Simulation summary

1. intermetallic Sr4Pd2Ga3 [C2/m, monoclinic]: DFT-r2SCAN incompressibility 37 GPa
2. iridium oxide IrO2 [P42/mnm, tetragonal]: SevenNet-0 (machine-learned potential) cell volume per atom 11.0 Å3/atom; vs measured: volume = 10.68 Å³/atom (diffraction)
3. yttrium bismuth oxide YBiO4 [P2/c, monoclinic]: DFT-r2SCAN rms displacement of O along the a axis at 298 K 0.089 angstrom, square root of the b-axis mean-square displacement of O at 298 K 0.083 angstrom, u_rms,∥c(O, 298 K) 0.089 angstrom
4. Y2MgPdO6 [P21/c]: DFT-r2SCAN m_e* along b 1.9 mₑ, conduction-band effective mass along a 4.9 mₑ, electron effective mass perpendicular to the ab plane 5.6 mₑ
5. sulvanite-type Cu3VTe4: r2SCAN with spin–orbit coupling SOC-induced split-off energy of the valence band 0.27 eV, valence-band spin splitting Δ_v 2 meV, conduction band spin-splitting energy 0.00 meV
6. intermetallic ScZr4Ti3Fe16 [R3m, rhombohedral]: r2SCAN+DMFT at 600 K with a fixed double counting proportion of states on the magnetic ions at the poorer edge of the DMFT band gap, defined as 0 if the gap is absent or set by a broad band 0.00 %
7. yttrium magnesium cadmium selenide Y8MgCd3Se16 [P-4m2, tetragonal], neutral point defect V(Se), Se-rich conditions: r2SCAN+rVV10 formation energy 3.64 eV
8. intermetallic Ag3Au4Zn2 [C2/m, monoclinic]: DFT-r2SCAN average interband contribution to Im(ε) in the 800–2500 nm range 36
9. barium bismuth magnesium oxide Ba2BiMgO6 [Fm-3m, cubic]: DFT-HSE06 calculated band gap 0.00 eV
10. gold tin sulfide Au2SnS3 [Cmc21, orthorhombic]: r2SCAN with spin–orbit coupling intrinsic S at T = 900 K (DOS scattering model) 169 uV/K
11. NiIr3 [Imm2]: DFT-r2SCAN stiffness matrix element C11 571 GPa, stiffness matrix element C12 206 GPa, stiffness matrix element C13 200 GPa, stiffness matrix element C22 576 GPa, stiffness matrix element C23 208 GPa, stiffness matrix element C33 538 GPa
12. TiFeCoSi [F-43m]: DFT-r2SCAN G 128 GPa, tensile modulus 319 GPa, Poisson's ratio (μ) 0.25, D_calc 6.83 g/cc, hydrostatic bulk modulus 210 GPa, universal anisotropic index 0.05
13. non-crystalline 69Ta2O5·26Ga2O3·5Bi2O3: r2SCAN+rVV10 (remark: a learned potential made the glass; this method failed its lab check; its conductivities tend to be low) Allen–Feldman thermal conductivity κ_AF at T = 600 K 0.773 W/(m·K)
14. C28H20Br2HgN8O2 [P-1]: r2SCAN+rVV10 EFG V_zz (O) -15.6 ×10²¹ V/m², magnitude of C_Q(O) 9.68 MHz, position of the highest-frequency peak in the oxygen NQR spectrum 2.90 MHz, EFG V_zz (Br) 24.3 ×10²¹ V/m², Br quadrupolar asymmetry parameter η_Q 0.70
15. cesium gold fluoride Cs3AuF8 [P63mc, hexagonal]: DFT-r2SCAN formation energy per atom -2.07 eV per atom
16. C24H20N2O10Pb2 [P-1, triclinic]: r2SCAN+rVV10 K/G 2.49, v_l 3.21 km/s, sound velocity v_T (shear mode) 1.64 km/s, Debye sound velocity v_D 1.84 km/s, Debye characteristic temperature 255 K, κ_L,min 0.78 W/(m·K)
17. barium titanium tantalum oxide Ba7Ti2Ta4O21 [R-3m, rhombohedral]: DFT-r2SCAN static ε_r 37.5
18. gadolinium boride GdB6 [Pm-3m, cubic]: B3LYP isotropic shear modulus 101 GPa, polycrystalline elastic modulus E 254 GPa, effective isotropic Poisson ratio 0.259, elastic stiffness c11 470 GPa, elastic stiffness c12 28.8 GPa, elastic stiffness c13 28.8 GPa; vs measured: Young's modulus = 209 GPa (polycrystal, 96.7% dense), C11 = 467 GPa (single crystal, 200 K, ultrasonic), C12 = 51 GPa (single crystal, 200 K, ultrasonic)
19. yttrium silver cobalt oxide YAg3Co4O12 [Im-3, cubic]: r2SCAN+U stiffness matrix element C11 424 GPa, stiffness matrix element C12 136 GPa, stiffness matrix element C44 120 GPa
20. AgBiSCl2 [Cmcm, orthorhombic]: DFT-r2SCAN formation energy per atom -0.75 eV per atom
21. MnIr4CuGa2 [P4/mmm]: DFT-r2SCAN per-atom electron population of the occupied Ga(4s) states 1.2, barycentre of the filled part of the Ga 4s band referenced to the Fermi energy -7.91 eV, per-atom electron population of the occupied Ga(4p) states 2.4, barycentre of the filled part of the Ga 4p band referenced to the Fermi energy -4.66 eV
22. strontium ruthenium oxide SrRuO3 [P63mc, hexagonal]: r2SCAN shifted to the HSE06 gap real part of the refractive index at 589 nm with the electric field perpendicular to c 2.25, RI at 589 nm (along c) 3.77
23. LiCrP2S6 [C2/c, monoclinic]: r2SCAN+rVV10 stiffness matrix element C11 83.8 GPa, stiffness matrix element C12 19.8 GPa, stiffness matrix element C13 7.9 GPa, stiffness matrix element C22 97.3 GPa, stiffness matrix element C23 5.8 GPa, stiffness matrix element C33 26.7 GPa
24. Ge4S5 [I4/m, tetragonal]: r2SCAN+rVV10 total magnetic moment per atom 0.00 Bohr magnetons per atom
25. rubidium cerium silver telluride Rb2CeAg2Te4 [C2/m, monoclinic]: r2SCAN+rVV10 Ag–Te nearest-neighbor distance 2.81 angstrom, Ce–Te nearest-neighbor distance 3.08 angstrom, Rb–Te nearest-neighbor distance 3.62 angstrom
26. cobalt nickel silicide CoNiSi [Pnma, orthorhombic]: DFT-r2SCAN (remark: the magnetic order is undecided) total magnetic moment per atom 0.00 Bohr magnetons per atom
27. intermetallic Ca2LaCu6 [P6/mmm, hexagonal]: DFT-r2SCAN G 21.0 GPa, tensile modulus 56.6 GPa, Poisson's ratio (μ) 0.35, D_calc 5.56 g/cc, hydrostatic bulk modulus 59.4 GPa, universal anisotropic index 0.24
28. intermetallic Ca3Mg2Pt3In [Amm2, orthorhombic]: DFT-r2SCAN ħω_p 4.24 eV, rms Fermi velocity ⟨v_F²⟩^(1/2) 6.24 ×10⁵ m/s, λ × ρ_0 18.5 ×10⁻¹⁶ Ω m², smallest principal plasma frequency 3.72 eV, plasma frequency along the direction where it is highest 4.50 eV, resistivity × MFP along the best axis 17.4 ×10⁻¹⁶ Ω m²
29. RuNi3SiGe [P-6m2]: DFT-HSE06 mean density of states in a window of roughly ±0.2 eV centred on E_F 0.393 states/eV per atom
30. copper phosphide Cu3P [P-3m1, trigonal]: DFT-HSE06 calculated band gap 0.00 eV
31. TeO2 [C2, monoclinic]: DFT-HSE06 (remark: doubtful: it includes the strain energy of another functional's geometry) formation energy per atom -0.87 eV per atom; vs measured: TeO2 (tetragonal, P41212): formation enthalpy = -316.3 kJ/mol (298 K)
32. ordered Mg0.125Cd0.875Te [R3m, rhombohedral], point defect Sb(Te) (site 2 of 8), sublattice concentration 1/24: DFT-PBEsol (remark: doubtful: it relaxed to a cell whose proportions differ from the given one's by over 8%) calculated largest spacing between adjacent energy levels near the Fermi level 0.456 eV, calculated gap between the highest occupied and lowest unoccupied levels 0.000 eV